{"formula": "Th2Hg", "sg": "I4/mcm", "xc": "DFT-r2SCAN", "unscreened plasma energy of free electrons [eV]": 4.06, "least unscreened plasma energy over polarisations [eV]": 3.72, "plasmonic quality −ε1/ε2 at 633 nm": 0.78, "sunlight absorbed by an opaque piece [%]": 27, "daylight through a 10 nm film [%]": 18, "mean interband ε2 from 800 to 2500 nm": 66}
{"formula": "TlYbSe2", "sg": "R-3m", "xc": "r²SCAN+rVV10", "log moment slope with log volume": 0.42, "hydrostatic bulk modulus [GPa]": 44.0}
{"formula": "C12H12N2O5", "sg": "P-1", "xc": "r²SCAN+rVV10", "mean Bader basin volume (C) [Å³]": 10.0, "mean Bader basin volume (H) [Å³]": 5.5, "mean Bader basin volume (O) [Å³]": 16.1, "mean Bader basin volume (N) [Å³]": 8.5}
{"formula": "InGa4Al", "sg": "C2/m", "xc": "DFT-r2SCAN", "states at the Fermi level [per eV per atom]": 0.31}
{"formula": "Mg2Si", "sg": "Pnma", "xc": "DFT-r2SCAN", "absorption of a small sphere in water (400 to 700 nm) [μm²/μm³]": 6.2, "absorption of a small sphere in water (700 to 1350 nm) [μm²/μm³]": 1.4}
{"formula": "W2Ir9Pd", "sg": "P4/mmm", "xc": "DFT-r2SCAN", "volume [Å³ per atom]": 14.5}
{"formula": "La5YGe4", "sg": "Cc", "xc": "DFT-r2SCAN", "remark": "the magnetic order is undecided", "largest atomic moment [μB]": 0.16, "magnetisation [T]": 0.03, "size of the spin polarisation at Fermi level [%]": 12}
{"formula": "C8H6O4S2W", "sg": "P-1", "case": "under 2 GPa", "xc": "r²SCAN+D3(BJ)", "remark": "doubtful: the cell isn't fully relaxed", "volume [Å³ per atom]": 11.5, "expt.": "C8H6O4S2W (P-1) at ambient pressure: volume = 13.60 Å³/atom (100 K, diffraction)"}